Computed values

Crystal & Space group & Case & Method & Remark & Result \\
\hline
Cs2(NO2)(NO3) & Ima2 & - & r2SCAN & - & mean electron effective mass 11.00 m_e \\
C26H20N2O8 & P-1, #2 & - & r2SCAN+rVV10 & - & formation energy -0.31 eV/atom \\
Mo2RhCsO8 & C2/m, #12 & - & r2SCAN & - & electron mass (along b) 0.66 m_e; electron mass (along a) 1.1 m_e \\
InNbZr2 & P4/mmm, #123 & - & MACE-MPA-0 (machine-learned potential) & - & lowest optical phonon at the zone centre (negative if imaginary) 110.4 cm⁻¹ \\
orthorhombic scandium molybdate & - & Cl(O) defect, Wyckoff 8d, x = 0.17, y = 0.36, z = 0.2, optimal growth conditions for forming this defect & r2SCAN with HSE06 band edges & further charges may be stable & formation energy with Fermi level at valence band top (charge +1) -2.31 eV; formation energy with Fermi level at valence band top (charge 0) 1.60 eV \\
MgSc3O & Pm, #6 & - & r2SCAN & - & net magnetic moment 0.06 μB/atom \\
Pt4Ca2LiSi3 & P-4m2, #115 & - & r2SCAN & - & field gradient Vzz (Li) 0.08 ×10²¹ V/m²; field gradient's asymmetry (Li) 0.00; quadrupole coupling size (Li) 0.082 MHz; highest NQR line (Li) 0.041 MHz; field gradient Vzz (Ca) -1.07 ×10²¹ V/m²; field gradient's asymmetry (Ca) 0.95 \\
film of tetragonal ZrH2(101) on fcc Cu(111) & - & - & r2SCAN+rVV10 & - & work of separation 2.52 J/m²; shortest distance across 1.88 Å; contact potential -1.05 eV \\
Al2In2As3Sb & R3m, #160 & - & PET-MAD-S 1.6 (machine-learned potential) & - & volume 27.0 Å³/atom \\
TiV on amorphous ZrO2 & - & - & r2SCAN & a learned potential made the glass; this method failed a lab check: effective work function on HfO₂ & effective work function 3.850 eV \\
ZrMg6Sc2 & P6/mmm, #191 & - & r2SCAN & - & formation energy 0.02 eV/atom \\
zincblende aluminum arsenide & - & interstitial Sb (Sb(i)) diffusion, charge state +1 & HSE06 & - & migration barrier (in all three dimensions) 1.02 eV \\
NiY2Si2 & - & (001)-oriented slab, thickness ≈ 9 Å, indices referred to the ordered cell & PBEsol & - & density of states within about 0.2 eV of the Fermi level 0.541 states/eV per atom \\
Co2Fe & P-3m1, #164 & - & HSE06 & - & theoretical band gap 0.00 eV \\
Ca2YMg2Ge2O12As & I4_1/acd, #142 & - & a hybrid's calculation of manganese's light (HSE06 ΔSCF on r2SCAN+U's structure, scaled to measurement) & - & energy of Mn²⁺'s emission 2.12 eV \\
GeSe2 (germanium diselenide) & Fdd2, #43 & F(Se) defect, 16b site (0.06, 0.13, 0.67), under growth conditions most favorable to the defect & r2SCAN+rVV10 with HSE06 band edges & - & formation energy with Fermi level at valence band top (charge +1) -0.01 eV; formation energy with Fermi level at valence band top (charge 0) 1.29 eV; formation energy with Fermi level at valence band top (charge -1) 2.67 eV \\